HSE06 gives bromide of Millon's base (Hg2NBr) a unit-cell parameter a of 6.672 Å and a unit-cell edge length c of 11.30 Å. When it is measured, a = 6.65, c = 11.26 Å (diffraction).